## Er2SiO4S in Cmce
r²SCAN results
S_vib(50 K): 12.0 J/(mol K)
S_vib(100 K): 44.8 J/(mol K)
S_vib(200 K): 112.0 J/(mol K)
S_vib(298 K): 166.4 J/(mol K)
S_vib(600 K): 283.2 J/(mol K)
S_vib(1000 K): 379.2 J/(mol K)

## BaRuIn3 in Pm-3m
PBEsol+DMFT results
electronic specific heat coefficient C_el/T: 9.875 mJ/(mol K²)

## AuGa in Pnma
r²SCAN results
V(300 K): 18.06 Å³/atom
theoretical density at a temperature of 300 K: 12.26 g/cc
bulk modulus without zero-point or thermal effects: 101 GPa
bulk modulus at 0 K: 98 GPa
bulk modulus at 300 K: 86 GPa
Cp at 300 K: 50.8 J/(mol K)
observed: volume 17.14 Å³/atom (diffraction)

## NaTaWN4 in Pnma
PET-MAD, harmonic, at constant volume, on a structure that the potential relaxed and DFT didn't results
constant-volume heat capacity C_V at 298 K (MLIP, harmonic approximation): 128.8 J/(mol K)

## ScFe2Ga4 in I4/mmm, at 6 GPa
PBEsol+DMFT results
electronic specific heat coefficient C_el/T: 90.58 mJ/(mol K²)

## SrMg4Pd2 in P4_2/mnm
r²SCAN results
formation energy relative to the convex hull: 5 meV atom⁻¹
E_coh per atom: 2.88 eV per atom
N(E_F): 0.46 per eV per atom
band-structure Sommerfeld coefficient γ_band: 7.63 mJ/(mol K²)
ρ_calc: 4.31 g/cc

## titanium(II) selenide (TiSe) in P2_1/m
r²SCAN+rVV10 results
formation energy relative to the convex hull: 73 meV atom⁻¹
E_coh per atom: 5.06 eV per atom
N(E_F): 0.49 per eV per atom
band-structure Sommerfeld coefficient γ_band: 2.30 mJ/(mol K²)
ρ_calc: 5.70 g/cc

## a-C0.83H0.17 (1.867 g/cm3)
r²SCAN+rVV10 results
remark: a learned potential made the glass
S_vib(300 K): 0.696 k_B per atom
E_ZPE: 187 meV atom⁻¹

## CoPt14Zn in Amm2
r²SCAN results
formation energy relative to the convex hull: 57 meV atom⁻¹
E_coh per atom: 5.45 eV per atom
N(E_F): 1.27 per eV per atom
band-structure Sommerfeld coefficient γ_band: 47.8 mJ/(mol K²)
ρ_calc: 19.73 g/cc
ΔH_f (incl. SOC): -0.083 eV per atom

## Mg2SeS in R-3m
r²SCAN results
S_vib(50 K): 6.8 J/(mol K)
S_vib(100 K): 31.6 J/(mol K)
S_vib(200 K): 80.8 J/(mol K)
S_vib(298 K): 116.0 J/(mol K)
S_vib(600 K): 182.8 J/(mol K)
S_vib(1000 K): 233.2 J/(mol K)

## SrZrN2 in R-3m
r²SCAN results
lowest zone-centre optic mode frequency (negative when imaginary): 83.11 cm^-1
average linear CTE at 300 K: 11.30 ppm/K
basal-plane linear expansion coefficient α_⊥ at 300 K: 12.47 ppm/K
linear expansion coefficient α_∥c at 300 K: 8.963 ppm/K
Grüneisen constant γ at 300 K: 2.351
isobaric heat capacity C_p at T = 300 K: 84.36 J/(mol K)

## CsNi2F6 in Fd-3m
r²SCAN results
formation energy relative to the convex hull: 0.0 meV atom⁻¹
E_coh per atom: 4.10 eV per atom
N(E_F): 0.17 per eV per atom
band-structure Sommerfeld coefficient γ_band: 3.60 mJ/(mol K²)
ρ_calc: 4.68 g/cc

## Pt3AlB in R-3c
r²SCAN results
formation energy relative to the convex hull: 6 meV atom⁻¹
E_coh per atom: 5.99 eV per atom
N(E_F): 0.14 per eV per atom
band-structure Sommerfeld coefficient γ_band: 1.70 mJ/(mol K²)
ρ_calc: 15.18 g/cc
ΔH_f (incl. SOC): -0.585 eV per atom

## Ti2CF2 MXene, two-dimensional structure, 1 layer
PBEsol+DMFT results
electronic specific heat coefficient C_el/T: 6.340 mJ/(mol K²)

## Sc3SnS6 in R-3
r²SCAN results
isochoric heat capacity C_V at T = 50 K: 47 J/(mol K)
isochoric heat capacity C_V at T = 100 K: 128 J/(mol K)
isochoric heat capacity C_V at T = 200 K: 203 J/(mol K)
isochoric heat capacity C_V at T = 298 K: 227 J/(mol K)
isochoric heat capacity C_V at T = 600 K: 243 J/(mol K)
isochoric heat capacity C_V at T = 1000 K: 247 J/(mol K)

## D022 VNi3
r²SCAN results
isochoric heat capacity C_V at T = 50 K: 12.0 J/(mol K)
isochoric heat capacity C_V at T = 100 K: 49.2 J/(mol K)
isochoric heat capacity C_V at T = 200 K: 82.0 J/(mol K)
isochoric heat capacity C_V at T = 298 K: 91.2 J/(mol K)
isochoric heat capacity C_V at T = 600 K: 97.6 J/(mol K)
isochoric heat capacity C_V at T = 1000 K: 98.8 J/(mol K)